{"compound": "PtIr2", "space_group": "P-3m1", "method": "PET-OMAD-S (machine-learned potential)", "entropy at 298.15 K [J/(mol K)]": 108.06}
{"compound": "CuPt-ordered GaAs0.5Sb0.5", "space_group": "R3m", "method": "DFT (PBEsol)", "entropy at 298.15 K [J/(mol K)]": 71.98}
{"compound": "Mg2SrS3", "space_group": "P-3m1", "method": "DFT (r2SCAN)", "entropy at 298.15 K [J/(mol K)]": 171.42}
{"compound": "MgSnN2", "space_group": "P3m1", "method": "DFT (r2SCAN)", "entropy at 298.15 K [J/(mol K)]": 70.48}
{"compound": "ordered Si0.5Ge0.5", "space_group": "P-6m2", "method": "DFT (r2SCAN)", "entropy at 298.15 K [J/(mol K)]": 24.76}
{"compound": "CoIn2", "space_group": "P4/mmm", "method": "DFT (PBEsol)", "entropy at 298.15 K [J/(mol K)]": 115.77}
{"compound": "ordered Sc0.5Al0.5N", "space_group": "P4/nmm", "method": "DFT (PBEsol)", "entropy at 298.15 K [J/(mol K)]": 28.68}
{"compound": "ordered Ge0.75Si0.25", "space_group": "R3m", "method": "PET-OMAD-S (machine-learned potential)", "entropy at 298.15 K [J/(mol K)]": 29.10}
{"compound": "V2Sn", "space_group": "I4/mmm", "method": "DFT (PBEsol)", "entropy at 298.15 K [J/(mol K)]": 85.29}
{"compound": "B2AsSb", "space_group": "R3m", "method": "DFT (r2SCAN)", "entropy at 298.15 K [J/(mol K)]": 71.80}
{"compound": "stishovite (SiO2)", "space_group": "P42/mnm", "experiment": "standard entropy = 24 J/(mol K) (polycrystal, 298.15 K, thermal relaxation calorimetry)", "method": "DFT (PBEsol)", "entropy at 298.15 K [J/(mol K)]": 25.263}
{"compound": "rutile SnO2", "space_group": "P42/mnm", "experiment": "standard entropy = 49 J/(mol K) (298 K)", "method": "PET-OMAD-S (machine-learned potential)", "entropy at 298.15 K [J/(mol K)]": 57.00}
{"compound": "ordered Ca0.25Sr0.75S", "space_group": "P4/mmm", "method": "PET-OMAD-S (machine-learned potential)", "entropy at 298.15 K [J/(mol K)]": 66.42}
{"compound": "CaMg2Sb2", "space_group": "P-3m1", "system": "under an applied pressure of 6 GPa", "method": "PET-OMAD-S (machine-learned potential)", "entropy at 298.15 K [J/(mol K)]": 163.60}
{"compound": "MoRh", "space_group": "P4/mmm", "method": "DFT (r2SCAN)", "entropy at 298.15 K [J/(mol K)]": 63.46}
{"compound": "HfSiC2", "space_group": "P63mc", "method": "DFT (PBEsol)", "entropy at 298.15 K [J/(mol K)]": 68.68}
{"compound": "MgCd2O3", "space_group": "P-3m1", "method": "PET-OMAD-S (machine-learned potential)", "entropy at 298.15 K [J/(mol K)]": 145.44}
{"compound": "rhombohedral BaTiO3", "system": "under an applied pressure of 4 GPa", "experiment": "BaTiO3 (P4mm) at ambient pressure: standard entropy = 25.8 cal/(mol K) (298 K)", "method": "DFT (PBEsol)", "entropy at 298.15 K [J/(mol K)]": 104.85}
{"compound": "Na3As-type Li3P", "method": "PET-OMAD-S (machine-learned potential)", "entropy at 298.15 K [J/(mol K)]": 78.92}
{"compound": "WC-type NbN", "space_group": "P-6m2", "experiment": "NbN (phase not stated): standard entropy = 8.25 cal/(mol K) (298 K)", "method": "PET-OMAD-S (machine-learned potential)", "entropy at 298.15 K [J/(mol K)]": 30.90}
{"compound": "α-B", "system": "under an applied pressure of 5 GPa", "experiment": "B (phase not stated) at ambient pressure: standard entropy = 5.87 J/(mol K) (298 K)", "method": "DFT (r2SCAN)", "entropy at 298.15 K [J/(mol K)]": 4.975}
{"compound": "B4P2AsSb", "space_group": "P-4m2", "method": "DFT (r2SCAN)", "entropy at 298.15 K [J/(mol K)]": 110.08}
{"compound": "CsLiSe", "space_group": "P4/nmm", "method": "PET-OMAD-S (machine-learned potential)", "entropy at 298.15 K [J/(mol K)]": 120.39}
{"compound": "theta-Al2Cu", "method": "DFT (r2SCAN)", "entropy at 298.15 K [J/(mol K)]": 82.50}